Simulation summary

With r2SCAN+rVV10, we obtain for NaHgBrF<sub>2</sub> (P2<sub>1</sub>/m, monoclinic) a m<sub>h</sub> at 7° to the (100) plane normal of 2.2 m₀, a hole mass along the b-axis of 4.2 m₀ and a hole mass 7° off the c-axis of 13 m₀.
Calculations on RbHSO<sub>4</sub> (P2<sub>1</sub>/c, monoclinic) with r2SCAN meta-GGA yield a hole mass 9° off the c-axis of 17 m₀ and a hole mass along the b-axis of 42 m₀.
As measured, MoS2 (2H, P63/mmc) has a hole mass of 0.8 m_e (in the basal plane, 20 K, ARPES). Calculations on MoS<sub>2</sub> (P-6m2, hexagonal) with r2SCAN+rVV10 yield a m<sub>h</sub>* (ab plane) of 0.79 m₀ and a c-axis hole effective mass of 1.4 m₀.
With r2SCAN meta-GGA, we obtain for BaAl<sub>2</sub>H<sub>8</sub> (R-3m, rhombohedral) a m<sub>h</sub>* (ab plane) of 0.98 m₀ and a c-axis hole effective mass of 4.8 m₀.
With r2SCAN meta-GGA, we obtain for ordered Cd<sub>0.5</sub>Zn<sub>0.5</sub>S (R3m, rhombohedral) a m<sub>h</sub>* (ab plane) of 0.61 m₀ and a c-axis hole effective mass of 2.0 m₀.
With r2SCAN+rVV10, we obtain for YH2Br (R-3m) a m<sub>h</sub>* (ab plane) of 0.19 m₀.
With r2SCAN+rVV10, we obtain for Li4Tb3DyTe8 (R-3m) a m<sub>h</sub>* (ab plane) of 1.1 m₀ and a c-axis hole effective mass of 0.28 m₀.
Calculations on Sr<sub>2</sub>FeRuO<sub>6</sub> (C2/m, monoclinic) with r2SCAN+U yield a m<sub>h</sub> at 14° to the (100) plane normal of 2.3 m₀, a hole mass 14° off the c-axis of 2.4 m₀ and a hole mass along the b-axis of 2.5 m₀.
With r2SCAN meta-GGA, we obtain for Ca3BN3 (P63/m) a m<sub>h</sub>* (ab plane) of 3.2 m₀ and a c-axis hole effective mass of 2.7 m₀.
Calculations on Sr2MgWN4 (Pmmn) with r2SCAN meta-GGA yield a m<sub>h</sub>* along a of 1.8 m₀, a hole mass along the b-axis of 2.5 m₀ and a c-axis hole effective mass of 3.1 m₀.
Calculations on C<sub>10</sub>H<sub>6</sub>CrO<sub>5</sub> (P-1, triclinic) with r2SCAN+rVV10 yield a hole mass 7° off the c-axis of 42 m₀.
Calculations on C<sub>11</sub>H<sub>7</sub>ClFN<sub>3</sub>O (Cc, monoclinic) with r2SCAN+rVV10 yield a c-axis hole effective mass of 3.2 m₀ and a hole mass along the b-axis of 3.5 m₀.
With r2SCAN meta-GGA, we obtain for Tb<sub>3</sub>FeGaS<sub>7</sub> (P6<sub>3</sub>, hexagonal) a m<sub>h</sub>* (ab plane) of 12 m₀ and a c-axis hole effective mass of 1.8 m₀.
Calculations on CsNdP<sub>4</sub>O<sub>12</sub> (P2<sub>1</sub>, monoclinic) with r2SCAN meta-GGA yield a hole mass along the b-axis of 9.0 m₀ and a hole effective mass at 3° from the a axis of 22 m₀.
With r2SCAN+U, we obtain for CoNb<sub>3</sub>(PO<sub>4</sub>)<sub>6</sub> (P1, triclinic) a hole effective mass at 11° from the c* axis of 11 m₀, a hole effective mass at 25° from [10−1] of 15 m₀ and a m<sub>h</sub>* (10° from b) of 21 m₀.
Calculations on RbAtBr<sub>2</sub> (R-3m, rhombohedral) with r2SCAN+rVV10 yield a m<sub>h</sub>* (ab plane) of 4.1 m₀ and a c-axis hole effective mass of 1.9 m₀.
Calculations on anti-Ruddlesden-Popper Ba<sub>4</sub>Bi<sub>2</sub>O with r2SCAN+rVV10 yield a m<sub>h</sub>* (ab plane) of 0.23 m₀ and a c-axis hole effective mass of 6.5 m₀.
Calculations on AlCrNbO6 (P42nm) with r2SCAN+U yield a m<sub>h</sub>* (ab plane) of 2.0 m₀ and a c-axis hole effective mass of 3.2 m₀.
With r2SCAN+rVV10, we obtain for CsLiPuCl<sub>4</sub> (P2<sub>1</sub>/m, monoclinic) a hole effective mass at 3° from the a axis of 26 m₀.
Calculations on Fe3VSb2(PO4)6 (P1) with r2SCAN+U yield a hole effective mass at 3° from [111] of 15 m₀.
With r2SCAN+U, we obtain for Sr2CoTaO6 (C2/m) a hole mass 11° off the c-axis of 4.1 m₀ and an effective mass of holes in the plane normal to that direction of 4.1 m₀.
Calculations on Sr2YNbO6 (C2/m) with r2SCAN meta-GGA yield a hole mass 14° off the c-axis of 2.2 m₀, a hole mass along the b-axis of 3.6 m₀ and a m<sub>h</sub> at 14° to the (100) plane normal of 4.8 m₀.
With r2SCAN+rVV10, we obtain for C<sub>20</sub>H<sub>24</sub>N<sub>2</sub>O<sub>6</sub>S<sub>2</sub> (P-1, triclinic) a hole effective mass at 16° from [01−1] of 3.3 m₀, a hole effective mass at 8° from [011] of 8.1 m₀ and a m<sub>h</sub> at 2° to the (100) plane normal of 48 m₀.
Calculations on C24H27N3O8SZn (P1) with r2SCAN+rVV10 yield a hole effective mass at 27° from [1−10] of 8.8 m₀, a hole effective mass at 18° from the c* axis of 18 m₀ and a hole effective mass at 18° from [110] of 23 m₀.
With r2SCAN meta-GGA, we obtain for Na<sub>5</sub>CuO<sub>2</sub>Se (P4/mmm, tetragonal) a m<sub>h</sub>* (ab plane) of 7.5 m₀ and a c-axis hole effective mass of 2.9 m₀.
With r2SCAN meta-GGA, we obtain for CsBaSbF6 (P3) a c-axis hole effective mass of 3.4 m₀.